{"compound": "D023-ZrGa3", "space_group": "I4/mmm", "method": "r2SCAN with the coupling to phonons", "Sommerfeld coefficient γ (r2SCAN, SOC-corrected where applicable) [mJ/(mol K²)]": 2.52, "measured": "ZrGa3 (tetragonal, I4/mmm): Sommerfeld coefficient = 2.5 mJ/(mol K²)"}
{"compound": "magnesite (MgCO3)", "method": "r2SCAN", "lowest zone-center optical phonon frequency (negative if imaginary) [cm^-1]": 222.9, "α_V/3 (300 K) [ppm/K]": 10.18, "Grüneisen coefficient at a temperature of 300 K": 1.329, "heat capacity at 300 K under constant pressure [J/(mol K)]": 75.10, "entropy S at T = 298.15 K [J/(mol K)]": 62.60, "measured": "linear thermal expansion coefficient = 11 10⁻⁶/K (calcite type, mean, one-third of volume expansion), Grüneisen parameter = 1.35 (single crystal, 298 K, thermodynamic, with Hill average bulk modulus), heat capacity = 75.5 J/(mol K) (298.15 K, evaluated table of thermochemical data), standard entropy = 66 J/(mol K) (trigonal)"}
{"compound": "NaTl2CuF8", "space_group": "P-1", "method": "r2SCAN+U", "energy above the hull (EAH) [meV atom⁻¹]": 72, "total density of states (TDOS) at E_F [per eV per atom]": 0.11, "bare electronic specific heat coefficient γ [mJ/(mol K²)]": 3.1, "mass density [g/cm³]": 6.49, "formation enthalpy with spin-orbit coupling [eV per atom]": -2.076}
{"compound": "Nb2NiAs", "space_group": "P2_1/m, monoclinic", "method": "PBEsol+DMFT", "electronic heat capacity coefficient [mJ/(mol K²)]": 6.720}
{"compound": "Y2Pd15Ag2", "space_group": "R-3m", "method": "r2SCAN", "energy above the hull (EAH) [meV atom⁻¹]": 67, "energy of cohesion [eV per atom]": 4.30, "total density of states (TDOS) at E_F [per eV per atom]": 0.95, "bare electronic specific heat coefficient γ [mJ/(mol K²)]": 42.8, "mass density [g/cm³]": 10.28}
{"compound": "CeTiAsO2", "space_group": "Cmcm, orthorhombic", "method": "r2SCAN", "energy above the hull (EAH) [meV atom⁻¹]": 0.0, "energy of cohesion [eV per atom]": 6.21, "total density of states (TDOS) at E_F [per eV per atom]": 0.67, "bare electronic specific heat coefficient γ [mJ/(mol K²)]": 7.85, "mass density [g/cm³]": 6.42}
{"compound": "NaAuGe", "space_group": "Imm2, orthorhombic", "method": "r2SCAN", "energy above the hull (EAH) [meV atom⁻¹]": 0.0, "energy of cohesion [eV per atom]": 3.12, "total density of states (TDOS) at E_F [per eV per atom]": 0.26, "bare electronic specific heat coefficient γ [mJ/(mol K²)]": 1.86, "mass density [g/cm³]": 8.04, "formation enthalpy with spin-orbit coupling [eV per atom]": -0.336}
{"compound": "Y6Rh2N", "space_group": "P2_1/c, monoclinic", "method": "r2SCAN", "energy above the hull (EAH) [meV atom⁻¹]": 34, "energy of cohesion [eV per atom]": 5.35, "total density of states (TDOS) at E_F [per eV per atom]": 0.79, "bare electronic specific heat coefficient γ [mJ/(mol K²)]": 16.74, "mass density [g/cm³]": 5.88}
{"compound": "RuBi2O6", "space_group": "C2/m, monoclinic", "system": "-1.6% biaxial strain in the (100) plane", "method": "PBEsol+DMFT", "electronic heat capacity coefficient [mJ/(mol K²)]": 5.760}
{"compound": "Mg2GeI6", "space_group": "P-31m, trigonal", "method": "r2SCAN+rVV10", "vibrational entropy S_vib at T = 50 K [J/(mol K)]": 81.9, "vibrational entropy S_vib at T = 100 K [J/(mol K)]": 188.1, "vibrational entropy S_vib at T = 200 K [J/(mol K)]": 325.8, "vibrational entropy S_vib at T = 298 K [J/(mol K)]": 411.3, "vibrational entropy S_vib at T = 600 K [J/(mol K)]": 566.1, "vibrational entropy S_vib at T = 1000 K [J/(mol K)]": 680.4}
{"compound": "La2Pt2GeAs", "space_group": "P-6m2, hexagonal", "method": "r2SCAN", "energy above the hull (EAH) [meV atom⁻¹]": 15, "energy of cohesion [eV per atom]": 5.66, "total density of states (TDOS) at E_F [per eV per atom]": 0.48, "bare electronic specific heat coefficient γ [mJ/(mol K²)]": 6.84, "mass density [g/cm³]": 9.90, "formation enthalpy with spin-orbit coupling [eV per atom]": -1.313}
{"compound": "VMo2", "space_group": "P-3m1", "method": "r2SCAN, harmonic, at constant volume", "harmonic heat capacity C_V at 298 K (r2SCAN) [J/(mol K)]": 68.1}